Simulation summary

Al4MgCa (#216) by r²SCAN => formation energy from the elements -0.16 eV/atom
YSc2In3S6 (C2/m) by LDA (remark: doubtful: it includes the strain energy of another functional's geometry) => formation energy from the elements -1.43 eV/atom
IrAgS2 (#160) by r²SCAN => formation energy from the elements -0.34 eV/atom
Au6ZrSc5 (#71) by r²SCAN => formation energy from the elements -0.79 eV/atom
Dy5P4S (I4/m) by r²SCAN => formation energy from the elements -2.02 eV/atom
MnP-type IrSi (#62) by rVV10 => formation energy from the elements -0.57 eV/atom; vs measured: formation enthalpy -129 kJ/mol
orthorhombic OsF6 by r²SCAN+rVV10 => formation energy from the elements -1.91 eV/atom
2H-NbSe2, spin polarization neglected by r²SCAN+rVV10 => formation energy from the elements -0.99 eV/atom
BiSn2Sr (#123) by r²SCAN+rVV10 => formation energy from the elements -0.43 eV/atom
GeBrF (Pnma) by r²SCAN+rVV10 => formation energy from the elements -1.36 eV/atom
Ca2GeO4 (#62) by r²SCAN => formation energy from the elements -2.80 eV/atom
TaAlBa2O6 (#225) by LDA => formation energy from the elements -3.57 eV/atom
ordered CdTe0.25Se0.25S0.5 (#121) by r²SCAN+rVV10 => formation energy from the elements -0.68 eV/atom
SnRh2La6 (#12) by r²SCAN => formation energy from the elements -0.59 eV/atom
VTi3Sr4N8 (#99) by r²SCAN => formation energy from the elements -1.52 eV/atom
Zr8La (#139) by r²SCAN => formation energy from the elements 0.12 eV/atom